r²SCAN predicts that YHf2Zr3N6 (space group C2/m) has a formation energy of -1.92 eV atom⁻¹.
r²SCAN+rVV10 predicts that Ba4H4ICl3 (space group P4mm) has a formation energy of -1.78 eV atom⁻¹.
HSE gives KH2PO3S (space group Cm) a calculated energy band gap of 6.00 eV.
r²SCAN+rVV10 shifted to the HSE06 gap gives C5H6N2OS (space group P21/c) a direct absorption onset at α = 1 μm⁻¹ of 3.79 eV, a calculated E_onset − E_g of 0.05 eV, a direct absorption onset at α = 10 μm⁻¹ of 3.93 eV, an optical absorption coefficient for vertical transitions at a wavelength of 589 nm of 0.00 per μm and a maximum theoretical PV efficiency for a 0.5-micrometer-thick absorber (direct absorption only) of 0.3 %.
r²SCAN+U gives BiCrO4 (space group Cmmm) a mean Bi Bader volume of 12.4 Å3, a mean Cr Bader volume of 8.0 Å3 and a mean O Bader volume of 12.5 Å3.
HSE06 + spin-orbit coupling predicts that Ag2MgSnTe4 (space group I-4) has a Seebeck tensor component S_aa at 600 K without doping of -376 μV K⁻¹, a Seebeck tensor component S_aa at 900 K without doping of -209 μV K⁻¹, a Seebeck coefficient along c at zero doping and T = 600 K of -274 μV K⁻¹ and a Seebeck coefficient along c at zero doping and T = 900 K of -68 μV K⁻¹.
r²SCAN+rVV10 with HSE06 band edges predicts that a film of ThN (100) on SrBi2O4 (100) (remark: this method failed a lab check: a barrier's change between two metals on one substrate) has an n-type Schottky barrier height of 0.08 eV and a p-type Schottky barrier height of 3.45 eV.
r²SCAN predicts that ScZrCoIr (space group F-43m) has a shear modulus of elasticity of 74.1 GPa, an elastic modulus of 192 GPa, a Poisson ratio (ν) of 0.30, a theoretical density of 9.57 g/cc, a bulk modulus of 157 GPa and a universal elastic anisotropy index of 0.01.
r²SCAN+rVV10 predicts that CdS (space group R3m) has an average volume per atom of 25.0 Å³ per atom. In the lab, CdS (F-43m) shows a volume of 24.81 Å³/atom (diffraction).
r²SCAN shifted to the HSE06 gap predicts that Li2InAsS4 (space group Imma) has a RI (long-wavelength limit) of 2.98, a high-frequency relative permittivity of 8.86, a 589 nm refractive index of 3.35, a long-wavelength refractive-index anisotropy of 0.136, a 589 nm birefringence of 0.235 and a direct absorption onset at α = 1 μm⁻¹ of 2.66 eV.
r²SCAN predicts that Cr4GeSiC2 (space group P-6m2) has an interband contribution to ε_2 at 3 eV of 15 and an interband contribution to ε_2 at 5 eV of 13.
GGA-PBEsol gives Zn5HgSe3Te3 (space group P3m1) a median ħω of optical transitions of 4.241 eV.
optB86b-vdW predicts that Au_Ir (next to 8 Ir and 4 Ru) in RuIr3 (space group P4/mmm) (sublattice concentration 1/24) has a mean density of states in a window of roughly ±0.4 eV centred on E_F of 0.947 states/eV per atom.
r²SCAN predicts that La3Al2Sn2 (space group Immm) has an elastic stiffness constant C11 of 130 GPa, an elastic stiffness constant C12 of 40.4 GPa, an elastic stiffness constant C13 of 29.6 GPa, an elastic stiffness constant C22 of 82.7 GPa, an elastic stiffness constant C23 of 34.7 GPa and an elastic stiffness constant C33 of 130 GPa.
r²SCAN+rVV10 predicts that LiSrSb (space group Pnma) (absolute temperature 600 K) has a lattice contribution to the thermal conductivity along a within one grain of size 100 nm of 1.3 W/(m K), an intragranular κ_lat along the b axis (grain size 100 nm) of 1.6 W/(m K) and a κ_L along c in a single 100 nm grain of 1.1 W/(m K).
r²SCAN gives Sc5Hf2Zr5 (space group P-1) a formation energy of 0.04 eV atom⁻¹.